composition, source, cell volume [Å³]
"C4H3NS3 (P21/c, Z = 4, 150 K, diffraction)", lab-measured, 598.3
"CdH9C4N2Cl3O (P21/c, 80 atoms per cell, 293 K, diffraction)", lab-measured, 1006